DFT results

- Ca2NI (R-3m): r2SCAN+rVV10 computed bandgap energy 2.67 eV
- Na3As-type lithium phosphide, (11-20) biaxial strain, ε = +2%: HSEsol computed bandgap energy 1.22 eV
- Al2CuCo (Fm-3m): DFT (LDA) computed bandgap energy 0.00 eV
- SnZrHf2S8 (I-42m): mBJ computed bandgap energy 1.57 eV
- ThN2H2 (P21/m): DFT-HSE06 computed bandgap energy 3.52 eV
- InGe2As3Te (Cm): r2SCAN+rVV10 computed bandgap energy 0.27 eV
- β-SrBr2 (Fm-3m): DFT-HSE06 computed bandgap energy 5.45 eV
- (CH5N)(C2N2S3) (P1): r2SCAN+D4 computed bandgap energy 2.85 eV
- Zr2NaN3 (C2/m): DFT-HSE06 computed bandgap energy 1.51 eV
- CuAu-ordered Ga0.5Al0.5N, (001) biaxial strain, ε = +1.6%: GW (G0W0 from PBE) computed bandgap energy 4.23 eV
- YLuRb2O4 (Pmma): DFT-HSE06 computed bandgap energy 5.27 eV
- Al2InSb2As (I-4m2): PBE0@PBE computed bandgap energy 1.61 eV
- AlBrCl (C2/m): r2SCAN+rVV10 computed bandgap energy 3.29 eV
- Hg2BaRb2F4 (Cmmm): r2SCAN+rVV10 computed bandgap energy 0.52 eV
- Al7Mg (R-3m), (11-20) face, t_film = 7.2 Å: DFT-PBEsol computed bandgap energy 0.00 eV
- AgRhH2 (R-3m): DFT-r2SCAN computed bandgap energy 0.00 eV
- MgBaH2F2 (Cmc21): evGW0 computed bandgap energy 5.64 eV
- ZnLi4F6 (C2): DFT-HSE06 computed bandgap energy 8.67 eV
- titanium(III) oxyfluoride (P21/c): DFT-HSE06 computed bandgap energy 1.61 eV
- CsLiMoO4 (F-43m): DFT-HSE06 computed bandgap energy 5.98 eV [expt.: optical gap 4.2 eV (single crystal, optical absorption edge)]
- Cu2LuSi2 (I4/mmm): r2SCAN+rVV10 computed bandgap energy 0.00 eV [expt.: band gap 0 eV (a metal, no gap)]
- Al2CuFe (Fm-3m): DFT-r2SCAN computed bandgap energy 0.00 eV
- iron oxyfluoride (Pmn21): DFT-HSE06 computed bandgap energy 3.91 eV
- antimony telluroiodide (C2/m): DFT-HSE06 computed bandgap energy 1.17 eV [expt.: SbTeI (phase not stated): optical gap 1.25 eV (along c, light polarised E parallel to c)]
- ordered ZnTe0.25S0.75 (I-42m): DD-r2SCANH with spin-orbit coupling computed bandgap energy 3.03 eV
- Sn2YKO6 (Amm2): DFT-r2SCAN computed bandgap energy 2.24 eV
- sodium oxide (Fm-3m), uniaxial strain ∥ [001]: -2%: GW (G0W0 from PBE) computed bandgap energy 3.72 eV
- K (Im-3m), -2.4% biaxial strain in the (110) plane, other dimensions held: PBE+D3(BJ) computed bandgap energy 0.00 eV [expt.: unstrained K (Im-3m): band gap 0 eV (a metal, no gap)]
- CuTeSBr (P21/c): r2SCAN+rVV10 computed bandgap energy 1.27 eV
- AlGaInP3 (P3m1), (11-20) biaxial strain, ε_∥ = +2.25%, ε_⊥ = 0: HSE06@PBE computed bandgap energy 1.72 eV
- AlAu3Ca2 (P63/mmc): DFT-PBE computed bandgap energy 0.00 eV
- 3C-silicon carbide, shear strain of +3.6% between the [001] and [110] directions: GW (G0W0 from PBE) computed bandgap energy 2.00 eV [expt.: unstrained SiC (3C, F-43m): band gap 2.36 eV (approximate)]